First-principles data

When YScInN3 (P3m1) is calculated with PBEsol, the entropy at 298.15 K is 124.20 J/(mol K), the mean electronic relative permittivity is 9.396 and the long-wavelength refractive index (mean over directions) is 3.065.
When 2H-SiC (P63mc) is calculated with PBEsol, the entropy at 298.15 K is 17.236 J/(mol K). When SiC (phase not stated) is measured, the standard entropy is 3.935 cal/(mol K) (298 K).
We ran PBEsol on NaSn (P4/mmm, #123) and found that its entropy at 298.15 K is 89.12 J/(mol K).
We ran PBEsol on wurtzite gallium phosphide (GaP) and found that its entropy at 298.15 K is 52.84 J/(mol K). Experiment gives GaP (F-43m) a standard entropy of 12.4 cal/(mol K) (298 K).
When BeZnSeTe (R3m, #160) is calculated with PET-OMAD-S (machine-learned potential), the entropy at 298.15 K is 124.64 J/(mol K).
When BAl3As4 (R3m) is calculated with PET-OMAD-S (machine-learned potential), the entropy at 298.15 K is 206.80 J/(mol K).
We ran PBEsol on CaGaSiH (P3m1) and found that its entropy at 298.15 K is 94.00 J/(mol K).
When PdHg₂ (P4/mmm, #123) is calculated with PBEsol, the entropy at 298.15 K is 149.76 J/(mol K).
When LiBaSb (P63/mmc) is calculated with PET-OMAD-S (machine-learned potential), the entropy at 298.15 K is 122.40 J/(mol K).
When hexagonal La2O3 (P-3m1) is calculated with PBEsol, the entropy at 298.15 K is 130.10 J/(mol K). In the lab, it shows a standard entropy of 128.1 J/(mol K) (298 K).
When PtS (P42/mmc) (at 7.5 GPa) is calculated with PET-OMAD-S (machine-learned potential), the entropy at 298.15 K is 57.42 J/(mol K). When PtS (cooperite, P42/mmc) at ambient pressure is measured, the standard entropy is 55.1 J/(mol K) (298.15 K).
We ran PBEsol on LiBaAs (P63/mmc) and found that its entropy at 298.15 K is 111.06 J/(mol K).
We ran PET-OMAD-S (machine-learned potential) on w-boron nitride (BN) (P = 16 GPa) and found that its entropy at 298.15 K is 6.846 J/(mol K). In experiments on BN (phase not stated) at ambient pressure, the standard entropy is 14.81 J/(mol K) (298.15 K).
We ran PBEsol on AlB2-type vanadium diboride (VB2) (P6/mmm, #191) (P = 10 GPa) and found that its entropy at 298.15 K is 28.644 J/(mol K). In the lab, VB2 (P6/mmm) at ambient pressure shows a standard entropy of 30.12 J/(mol K) (298.15 K).
When InAlAsSb (P3m1, #156) is calculated with PET-OMAD-S (machine-learned potential), the entropy at 298.15 K is 147.20 J/(mol K).
We ran PBEsol on hcp magnesium (Mg) and found that its entropy at 298.15 K is 31.44 J/(mol K). Experiment gives Mg (P63/mmc) a standard entropy of 7.77 cal/(mol K) (298 K, heat capacity integration).
We ran PBEsol on CuAl₃ (P4/mmm, #123) and found that its entropy at 298.15 K is 114.08 J/(mol K).
We ran PET-OMAD-S (machine-learned potential) on gamma-molybdenum monocarbide (MoC) (P6̄m2, #187) (P = 10 GPa) and found that its entropy at 298.15 K is 26.60 J/(mol K). When MoC (phase not stated) at ambient pressure is measured, the standard entropy is 36.7 J/(mol K) (298.15 K).
When wurtzite beryllium oxide (BeO) (P6₃mc, #186) (P = 3 GPa) is calculated with PET-OMAD-S (machine-learned potential), the entropy at 298.15 K is 14.516 J/(mol K). In the lab, BeO (P63mc) at ambient pressure shows a standard entropy of 14 J/(mol K) (298.15 K, evaluated compilation).
We ran PET-OMAD-S (machine-learned potential) on Ta₃HfC₄ (P4/mmm, #123) and found that its entropy at 298.15 K is 173.44 J/(mol K).
When RbAuTe (P6₃/mmc, #194) is calculated with PET-OMAD-S (machine-learned potential), the entropy at 298.15 K is 158.40 J/(mol K).
We ran PBEsol on Ga₂NAs (P4̄m2, #115) and found that its entropy at 298.15 K is 105.76 J/(mol K).
We ran PBEsol on D022 titanium trialuminide (TiAl3) and found that its entropy at 298.15 K is 90.04 J/(mol K). In the lab, it shows a standard entropy of 94.6 J/(mol K) (γ, 298 K).
We ran PBEsol on alpha-magnesium bismuthide (Mg3Bi2) (P3̄m1, #164) and found that its entropy at 298.15 K is 209.10 J/(mol K). In experiments on it, the standard entropy is 45.85 cal/(mol K) (298 K).